Ca₂NiP [Amm2] by r²SCAN => interband contribution to ε2 at 3 eV 5.6, interband contribution to ε2 at 5 eV 5.6
AuRe on amorphous ZrO2 by r2SCAN with HSE06 band edges (remark: a learned potential made the glass; doubtful) => barrier height ΦBp 3.42 eV
Ba₃Ag₄Al₇ [C2/m] by r²SCAN => reflectance at 450 nm 58 %, reflectance at 550 nm 57 %, reflectance at 633 nm 57 %, reflectance at 650 nm 57 %
Ca₂Sn₂Bi₃ [C2/m] by r2SCAN+rVV10 => elastic stiffness C44 21.2 GPa, elastic stiffness C55 12.6 GPa, elastic stiffness C66 21.6 GPa, elastic stiffness C15 3.2 GPa, elastic stiffness C25 -4.8 GPa, elastic stiffness C35 7.2 GPa
Ti4GaAl [C2/m] by r²SCAN => C_abs/V of a small sphere in water (400–700 nm) 12 μm²/μm³, C_abs/V of a small sphere in water (700–1350 nm) 4.6 μm²/μm³
Rb₂AuAgSe₂ [C2/m] by PET-OMAD-S (machine-learned potential) => average volume per atom 35.3 Å³/atom
ordered SnTe₀.₂₅S₀.₇₅ [Pm] by r2SCAN+rVV10 and r2SCAN (remark: signs depend on the cell's orientation) => piezoelectric coefficient d31 8.2 pC/N, piezoelectric coefficient d32 0.5 pC/N, piezoelectric coefficient d33 -18.0 pC/N, piezoelectric coefficient d35 12.8 pC/N
GaAl₃P₃Bi [R3m] by vdW-DF2 => C44 34.35 GPa, VRH Poisson's ratio 0.224, polycrystalline longitudinal elastic wave velocity vl 5.294 km s⁻¹, polycrystalline shear wave velocity 3.157 km s⁻¹, elastic Debye temperature θD 356.8 K
NbCo₃ [R3̄m] by r²SCAN => average Bader charge of Nb 1.21 e, average Bader charge of Co -0.40 e
Rh₃IrGe₄ [Pm] by r²SCAN => C_abs/V of a small sphere in water (400–700 nm) 11 μm²/μm³, C_abs/V of a small sphere in water (700–1350 nm) 5.3 μm²/μm³
YAG (yttrium aluminum garnet) [Ia3̄d] by LDA => longitudinal sound speed cl 8.55 km s⁻¹, transverse sound velocity vt 4.88 km s⁻¹, characteristic Debye temperature Θ 738 K; vs experiment: longitudinal speed of sound 8.6 km/s (garnet, single crystal), transverse speed of sound 4.95 km/s (Voigt-Reuss-Hill average of measured elastic constants), Debye temperature 754 K (cubic, single crystal)
Ba₂CuAu₆Ge [R3̄m] by r²SCAN => barium electric field gradient (Vzz) -1.39 ×10²¹ V/m², EFG asymmetry parameter η at the Ba site 0.04, Ba NQCC (absolute value) 7.96 MHz, highest zero-field quadrupole resonance frequency of the Ba nuclei 3.98 MHz, copper electric field gradient (Vzz) -2.89 ×10²¹ V/m², EFG asymmetry parameter η at the Cu site 0.01
Y₂Cu₄P₅ [I4/mmm] by r²SCAN => reflectance at 450 nm 36 %, reflectance at 550 nm 43 %, reflectance at 633 nm 46 %, reflectance at 650 nm 47 %
YAlWO₆ [P3̄1c], positive charge carriers (holes) by r2SCAN + SOC => Seebeck coefficient α for a doping density of 1e+18/cm³ at 900 K 861 uV/K, Seebeck coefficient α for a doping density of 1e+19/cm³ at 900 K 663 uV/K, Seebeck coefficient α for a doping density of 1e+20/cm³ at 900 K 464 uV/K, Seebeck coefficient α for a doping density of 1e+21/cm³ at 900 K 268 uV/K
Zn₂VO₄ [Imma] by r2SCAN+rVV10 => maximum magnetic moment on an individual atom 0.77 Bohr magnetons, μ0M 0.00 T, energy change from FM to the most stable non-FM ordering -18 meV per magnetic atom
TbNi₄B [P6/mmm] by r²SCAN => unscreened intraband plasma energy 3.66 eV, lowest principal unscreened plasma frequency 2.87 eV, lowest plasmon frequency 12.34 eV, plasmonic FOM (−Re ε/Im ε) at 633 nm 0.23, fraction of incident sunlight absorbed by an opaque specimen 37 %, luminous transmittance of a 10 nm thick film 20 %